1. Cu4ScLa (P6/mmm): PET-OMat-S (machine-learned potential) volume 18 Å³/atom
2. AlInPSb (Pmm2): GGA-PBEsol formation energy -0.2 eV/atom
3. Cd2Si2As3P (C2), at 600 K: r2SCAN meta-GGA lattice thermal conductivity within one 100 nm grain (a) 1.6 W/(m K), lattice thermal conductivity within one 100 nm grain (b) 1.8 W/(m K), lattice thermal conductivity within one 100 nm grain (c) 1.8 W/(m K)
4. Ti4BBi2 (I4/m): r2SCAN meta-GGA bulk modulus 85 GPa
5. Al3RuY3Ge2 (P-62m): r2SCAN meta-GGA field gradient Vzz (Al) -3.71 ×10²¹ V/m², field gradient's asymmetry (Al) 0.34, quadrupole coupling size (Al) 13.2 MHz, highest NQR line (Al) 3.86 MHz, field gradient Vzz (Ge) -7.72 ×10²¹ V/m², field gradient's asymmetry (Ge) 0.00
6. Zn2Be2TeS3 (Cm): GGA-PBEsol hole mass (harmonic mean over directions) 0.337 m_e
7. hexagonal Ti2AlC(0001) on top of cubic SrN2O6(111): r2SCAN+rVV10 shortest distance across 1.85 Å, interface dipole -0.72 eV
8. ZnHgCd2Te4 (R3m): r2SCAN meta-GGA lowest optical phonon at the zone centre (negative if imaginary) 20.16 cm⁻¹, lattice thermal conductivity across the c axis at 300 K 2.002 W/(m K)
9. Ni14MnGe (P4/mmm): r2SCAN + spin-orbit coupling spin magnetisation 0.85 T
10. V2KSbO8 (Pnma): r2SCAN meta-GGA theoretical least direct gap with spin-orbit coupling 3.48 eV
11. Sc3GeSe2 (Immm), uniaxial ε_[100] = +3%, ε⊥ = 0: TM density of states within about 0.2 eV of the Fermi level 0.342 states/eV per atom, energy relative to the unstrained cell 7.590 meV/atom, uniaxial stress, positive in tension 4.214 GPa
12. Cu3VSe2S2 (Cmm2), at 300 K: r2SCAN meta-GGA cubic forces at classical thermal displacements percent of harmonic 20, four phonon percent of heat carrying phonons scattering 13, tunnelling percent of conductivity 0.00
13. RbTlWBr6 (P-31c): r2SCAN+U+rVV10 field gradient Vzz (W) 28.6 ×10²¹ V/m², field gradient's asymmetry (W) 0.00, field gradient Vzz (Br) 26.8 ×10²¹ V/m², field gradient's asymmetry (Br) 0.36, quadrupole coupling size (Br) 200 MHz, highest NQR line (Br) 102 MHz
14. SrPdAgZn (R3m): r2SCAN meta-GGA shear modulus 23.2 GPa, Young's modulus 60.8 GPa, Poisson ratio 0.31, density 6.65 g/cm³, hydrostatic bulk modulus 50.7 GPa, universal anisotropy index 0.57
15. LaGdCu2O2Te2 (P4mm): r2SCAN meta-GGA mean electron effective mass 3.20 m_e
16. ReSr2LiN4 (P21/m): r2SCAN+rVV10 shear modulus 47 GPa, Young's modulus 120 GPa
17. In2Al3PAs4 (I-4m2), at 2 GPa: r2SCAN meta-GGA lowest optical phonon at the zone centre (negative if imaginary) 49.56 cm⁻¹, mean electronic relative permittivity 9.090, long-wavelength refractive index (mean over directions) 3.015
18. V2NaKO6 (C2/c): r2SCAN meta-GGA volume 15 Å³/atom; vs measured: volume 15.07 Å³/atom (296 K, diffraction)
19. PbCl4 (C2/c), at 4.5 GPa: GW (G₀W₀@HSE06) theoretical smallest direct gap 3.450 eV
20. Ra2SrSe3 (P-3m1), Ra vacancy: r2SCAN+rVV10 with HSE06 band edges transition level above valence band (-1/-2) 0.98 eV, transition level below conduction band (-1/-2) 1.98 eV
21. PaCuCsTe4 (P21/m): r2SCAN+rVV10 mean Bader basin volume (Cs) 37.4 Å³, mean Bader basin volume (Cu) 15.2 Å³, mean Bader basin volume (Pa) 21.9 Å³, mean Bader basin volume (Te) 39.0 Å³
22. CaB2C2 (Pnnm): OFR2 volume 11 Å³/atom
23. RuTmF7 (P21/m): r2SCAN meta-GGA (remark: 4f levels left out) theoretical band gap 0.7 eV
24. Ba3VS5 (Pnma): r2SCAN+rVV10 mean electron effective mass 16.00 m_e